DFT results

Within r2SCAN meta-GGA, NbW2MoB4 (Amm2) is found to have a bulk resistivity times mean free path along the axis where the product is largest of 11.4 ×10⁻¹⁶ Ω m².

Within r2SCAN+rVV10 shifted to the HSE06 gap, Na2DyHoTe4 (P2/m) is found to have an index of refraction at 589 nm for light polarized perpendicular to the ab-plane of 2.74, a RI at 589 nm (along b) of 3.06 and a refractive index n_a at 589 nm of 3.06.

Within r2SCAN shifted to the HSE06 gap, LaNdN2 (R-3m) is found to have a n(0) of 3.48, an electronic dielectric constant of 12.1, a n(589 nm) of 2.65, a Δn(λ → ∞) of 0.029, a 589 nm birefringence of 0.004 and an optical absorption edge at 1 μm⁻¹ (direct transitions only) of 0.77 eV.

WMoTe4 (P-6m2) (at 600 K) was studied in r2SCAN+rVV10, where its κ_lat (a axis) equals 12 W m-1 K-1, its κ_L along b equals 12 W m-1 K-1 and its lattice thermal conductivity along the c axis equals 0.83 W m-1 K-1.

Within r2SCAN+rVV10, amorphous Nb35Ta7Te58 oxide (remark: a learned potential made the glass; this method failed its lab check; its conductivities tend to be low) is found to have an Allen–Feldman thermal conductivity κ_AF at T = 600 K of 0.709 W m-1 K-1.

Within r2SCAN meta-GGA, Ir5Zn2SiB2 (P4/mbm) is found to have an imaginary part of the interband dielectric function at 0.5 eV of 32, an imaginary part of the interband dielectric function at 0.75 eV of 27, an imaginary part of the interband dielectric function at 1 eV of 24, an imaginary part of the interband dielectric function at 1.25 eV of 19, an imaginary part of the interband dielectric function at 1.5 eV of 15 and an imaginary part of the interband dielectric function at 2 eV of 18.

Within r2SCAN meta-GGA, NbVCrFe (F-43m) is found to have a volume-normalized absorption cross section of a small nanosphere in water (400–700 nm) of 11 μm²/μm³ and a volume-normalized absorption cross section of a small nanosphere in water (700–1350 nm) of 4.1 μm²/μm³.

Rb2GaTiBr6 (P2_1/c) was studied in r2SCAN+U+rVV10, where its volume per atom equals 32.5 Å³/atom.

Within r2SCAN meta-GGA, WSeS (P-6m2) is found to have a powder SHG coefficient of 8.60 pm/V, a largest second-harmonic generation d coefficient for all-parallel polarisations of 12.5 pm/V and a nonlinear optical Miller delta δ_M of 0.008 pm/V.

Within r2SCAN with HSE06 band edges, the Sr/InAlP2(001) interface (remark: this method failed a lab check: a barrier's change between two contacts on one III–V crystal; this method failed a lab check: a barrier's change between two nitrides or other such compounds on Si or Ge) is found to have a hole injection barrier of 1.39 eV.

Within r2SCAN meta-GGA, Zn2HgTe3 (P1) (+1.2% uniaxial strain along [001]) is found to have a unit-cell edge length a of 4.356 Å, a unit-cell edge length b of 7.673 Å, a cell parameter along the c axis of 10.92 Å, a ρ of 7.090 g/cm³, an average nearest-neighbour interatomic distance of 2.686 Å and a shortest Hg nearest-neighbour distance of 2.767 Å.

Within r2SCAN meta-GGA, Mg2Rh3As (R-3m) is found to have an elastic stiffness constant C11 of 241 GPa, an elastic stiffness constant C12 of 93.4 GPa, an elastic stiffness constant C13 of 108 GPa, an elastic stiffness constant C33 of 283 GPa, an elastic stiffness constant C44 of 54.6 GPa and an elastic stiffness constant C14 of 17.1 GPa.

Holes in Zn3InAlO6 (R3m) was studied in HSE06 with spin–orbit coupling, where its (S²σ/τ)_max at T = 300 K equals 7.7 ×10¹⁰ W/(m K² s), its (S²σ/τ)_max at T = 600 K equals 14 ×10¹⁰ W/(m K² s) and its (S²σ/τ)_max at T = 900 K equals 23 ×10¹⁰ W/(m K² s).

Ag2CrO4 (Fddd) was studied in HSE06 hybrid DFT, where its theoretical band-gap energy equals 1.66 eV. When Ag2CrO4 (Pnma) is measured, the band gap is 1.75 eV (powder).

SrLa2WO7 (P2_1/c) was studied in r2SCAN meta-GGA, where its Fröhlich polaron constant α of conduction electrons equals 4.60, its E_b (electron polaron) equals 307 meV and its effective longitudinal optical phonon frequency equals 62 meV.

Within r2SCAN and r2SCAN+rVV10, Cs2PdSb2 (Cmcm) is found to have a highest polar LO phonon frequency of 228 1/cm.

Within HSE06+D3, Ca3Cd7(OH)10Cl10 (P2/m) is found to have a volume per atom of 16.0 Å³/atom.

Within r2SCAN meta-GGA, LiPbNpO5 (C2/c) is found to have an energy separation between the two highest valence bands of 0.10 eV.

Within r2SCAN with HSE06 band edges, an interstitial hydrogen atom (H_i) in scheelite-type SrMoO4 (I4_1/a) is found to have a (+/0) level relative to the valence band maximum of 3.90 eV, a (+/0) level's depth below the conduction band minimum of 1.34 eV, a (0/-) level relative to the valence band maximum of 4.61 eV and a (0/-) level's depth below the conduction band minimum of 0.64 eV.

Holes in the valence band of BaAgInF6 (P312) was studied in HSE06 with spin–orbit coupling (remark: The holes are so heavy that they may hop rather than move in bands, which the calculation assumes), where its (S²σ/τ)_max at T = 300 K equals 1.7 ×10¹⁰ W/(m K² s), its (S²σ/τ)_max at T = 600 K equals 1.2 ×10¹⁰ W/(m K² s) and its (S²σ/τ)_max at T = 900 K equals 0.90 ×10¹⁰ W/(m K² s).

Within r2SCAN meta-GGA, La2GdMg3Ir2Pd (Amm2) is found to have an ω_p of 2.87 eV, a square root of the mean-square Fermi velocity of 3.42 ×10⁵ m/s, a figure of merit ρ_0λ of 22.2 ×10⁻¹⁶ Ω m², a smallest intraband plasma frequency of 2.54 eV, a highest plasma frequency ω_p in any direction of 3.36 eV and a product of resistivity and electron mean free path along the most favourable axis of 16.3 ×10⁻¹⁶ Ω m².

I4/mmm Ba2ZrO4(001) on F-43m GaAs(100), fit 2 was studied in r2SCAN+rVV10 with HSE06 band edges, where its valence band offset E_v(Ba2ZrO4) − E_v(GaAs) equals -2.92 eV and its conduction band offset E_c(Ba2ZrO4) − E_c(GaAs) equals 0.385 eV.

Within r2SCAN meta-GGA, Ca8Ag2Sn (C2/m) is found to have an energy width ΔE of the hyperbolic window of 0.00 eV and an average interband ε₂ between 800 and 2500 nm of 36.

Bi3Se3S (P21/m) was studied in r2SCAN+rVV10, where its bulk resistivity times mean free path along the axis where the product is largest equals 82.5 ×10⁻¹⁶ Ω m².